[r2SCAN] B2 nickel monoaluminide: V/N = 12 A^3/atom [lab value: volume 11.96 Å³/atom (diffraction)]
[PET-MAD-S 1.6 (machine-learned potential)] rock-salt CaO in Fm-3m, +2.4% biaxial strain in the (001) plane: V/N = 14 A^3/atom [lab value: unstrained CaO (Fm-3m): volume 13.91 Å³/atom (diffraction)]
[PBE+U] MnCrO2(OH)2 in Cc: V/N = 8 A^3/atom
[PET-OMAD-S (machine-learned potential)] NbMoN2 in P63/mmc, +1.5% biaxial strain in the (0001) plane: V/N = 10 A^3/atom
[WC] face-centered cubic metallic silver, (001) plane strained biaxially by -2%: V/N = 17 A^3/atom [lab value: unstrained Ag (Fm-3m): volume 16.87 Å³/atom (diffraction)]
[r2SCAN+rVV10] Na2WO4 in C2/c: V/N = 12 A^3/atom [lab value: Na2WO4 (Fd-3m): volume 13.59 Å³/atom (298 K, diffraction)]
[BEEF-vdW] AgBa2PS in P6_3/mmc: V/N = 30 A^3/atom
[r2SCAN] B2BaO6Sn in R-3: V/N = 13 A^3/atom
[r2SCAN] CNUW in Pnma: V/N = 12 A^3/atom
[PET-OMAD-S (machine-learned potential)] As3GaIn2 in Imm2: V/N = 26 A^3/atom
[PBEsol] NaCl-type calcium monosulfide, under uniaxial strain of +1.2% in the [001] direction: V/N = 23 A^3/atom [lab value: unstrained CaS (Fm-3m): volume 23.03 Å³/atom (diffraction)]
[PBEsol] GeNiPtSi in Pm, at 7.5 gigapascals: V/N = 13 A^3/atom
[r2SCAN] P2Rb2Sn in Ibam: V/N = 34 A^3/atom
[r2SCAN] Ca13Ni6 in Im-3: V/N = 29 A^3/atom
[r2SCAN+rVV10] Bi3I3O2S in P4mm: V/N = 27 A^3/atom
[r2SCANh] LiS2Tl in R-3m: V/N = 20 A^3/atom
[r2SCAN+rVV10] Cl2KTl in I4/mmm: V/N = 27 A^3/atom
[PBEsol] CdCN2 (cadmium carbodiimide) in R-3m, at 5 gigapascals: V/N = 12 A^3/atom [lab value: CdCN2 (R-3m) at ambient pressure: volume 13.10 Å³/atom (diffraction)]
[optB86b-vdW] Ag3Na2P2Rb in R-3m: V/N = 23 A^3/atom
[PBE] K3AuO (potassium auride oxide) in Pm-3m: V/N = 30 A^3/atom [lab value: volume 28.78 Å³/atom (diffraction)]
[PBEsol] AlLiSi in P4/nmm: V/N = 17 A^3/atom [lab value: AlLiSi (F-43m): volume 17.38 Å³/atom (diffraction)]
[r2SCAN] chalcopyrite CuSe2Tl: V/N = 26 A^3/atom [lab value: volume 24.81 Å³/atom (diffraction)]
[r2SCAN] Co5(PO4)3 in C2: V/N = 14 A^3/atom
[PBEsol] tetragonal rutile tin(IV) oxide, (001) plane strained biaxially by +1.5%: V/N = 12 A^3/atom [lab value: unstrained SnO2 (P42/mnm): volume 11.92 Å³/atom (diffraction)]